Simulation summary

[r2SCAN] GeMgO3 (space group P21/m), external pressure of 2 GPa: computed bandgap energy = 4.05 eV [experiment: GeMgO3 (Pbca) at ambient pressure: optical gap = 5.68 eV (polycrystal, 295 K, diffuse reflectance)]
[HSE06] monoclinic double perovskite LuO6Sr2Ta: computed bandgap energy = 5.49 eV
[r2SCAN] Nb4W3 (space group Cm): computed bandgap energy = 0.00 eV
[HSE06] double perovskite IrLa2NiO6: computed bandgap energy = 1.37 eV
[HSE06] IrK3O3 (space group P63/mmc): computed bandgap energy = 2.52 eV
[G0W0 with spin-orbit coupling] Ca3O8Ta2 (space group I41/a): computed bandgap energy = 6.52 eV
[GW (G₀W₀@HSE06)] CdHg3Te4 (space group Pmn21): computed bandgap energy = 0.44 eV
[r2SCAN] CuIn5Pd4 (space group P3m1), +2% biaxial (0001) strain at constant perpendicular cell length: computed bandgap energy = 0.00 eV
[r2SCAN] Ga2NbRh3 (space group P4/mmm): computed bandgap energy = 0.00 eV
[HISS] CaNbB4, (11-20) film, about 8 Å thick, with Sr for the outermost Ca: computed bandgap energy = 0.00 eV
[TPSS] Mg4P2O (space group I4/mmm): computed bandgap energy = 1.61 eV
[HSEsol] Cd31S8Se24Si (space group Cm): computed bandgap energy = 0.84 eV
[HSE06] Cs2F6GaTl (space group Fm-3m): computed bandgap energy = 6.16 eV
[r2SCAN+rVV10] Ag5Te4 (space group I4/m): computed bandgap energy = 0.00 eV
[HSE06] CuO8SrW2 (space group P-1): computed bandgap energy = 3.65 eV
[HSE06] BiCrF6 (space group R-3): computed bandgap energy = 4.89 eV
[HSE06] AcDyPdTe3 (space group P21/m) (remark: 4f levels left out): computed bandgap energy = 0.18 eV
[HSE06] Br8KRb4Tl3 (space group R-3m): computed bandgap energy = 4.37 eV
[r2SCAN] AlMgS5ScZn (space group P3m1): computed bandgap energy = 0.65 eV
[HSE12s] NZr (space group P-62m), using the ZrO cell parameters: computed bandgap energy = 0.00 eV [experiment: unstrained NZr (Fm-3m): band gap = 0 eV (a metal, no gap)]
[HSE06] Sr6Te3SeS2 (space group C2/m): computed bandgap energy = 2.44 eV
[HSE06+D3(BJ)] In5SbS9 (space group P31m): computed bandgap energy = 1.42 eV
[r2SCAN] Lu2Sn4O7 (space group P21): computed bandgap energy = 2.14 eV
[HSE06] CsLiYBr5 (space group C2/c): computed bandgap energy = 5.22 eV
[vdW-DF-cx] BaPd2Sb2Zr (space group P-3m1): computed bandgap energy = 0.00 eV
[HSE06] CoH6Rb3 (space group Fm-3m), +2.4% biaxial (111) strain at constant perpendicular cell length: computed bandgap energy = 4.35 eV
[GW (G₀W₀@r2SCAN)] InCr(BF4)F2 (space group P1): computed bandgap energy = 5.05 eV
[HSE06] CdO2Zn (space group P21): computed bandgap energy = 1.40 eV
[PBEsol+DMFT] C3VZr2 (space group P-3m1): computed bandgap energy = 0.00 eV
[HSE06] BiPbS3Tl (space group P21/m): computed bandgap energy = 1.00 eV
[HSE06] Li2O3Pd (space group C2/m): computed bandgap energy = 3.20 eV [experiment: band gap = 2.29 eV (UV-vis diffuse reflectance)]
[LDA] AgAuCs2Te2 (space group P-6m2), uniaxial [0001] strain of -0.5%: computed bandgap energy = 0.00 eV